Computed values

Crystal  Space group  observed  Functional  Curie–Weiss temperature [K]
Sr$_2$MnMoN$_4$  Pmmn, #59  -  r²SCAN  -464
PbRuF$_6$  P$\bar{1}$, #2  -  r²SCAN  3.0
LaMnN2  Pmmn  -  r²SCAN  -965
HgNiF$_2$  Fdd2, #43  -  r²SCAN+U  -46
La$_3$CuAl$_2$O$_9$  P$\bar{3}$m1, #164  -  r²SCAN  -155
beta-Cu$_2$P$_2$O$_7$  -  Cu2P2O7 (C2/c): Curie-Weiss temperature = -61 K (from the magnetic susceptibility, on a powder)  r²SCAN+U  -47
Co$_2$VGa  P4/mmm, #123  Co2VGa (L2_1, Fm-3m): Curie-Weiss temperature = 360 K  r²SCAN  369
NiPdO$_3$  R$\bar{3}$, #148  -  r²SCAN+U  -19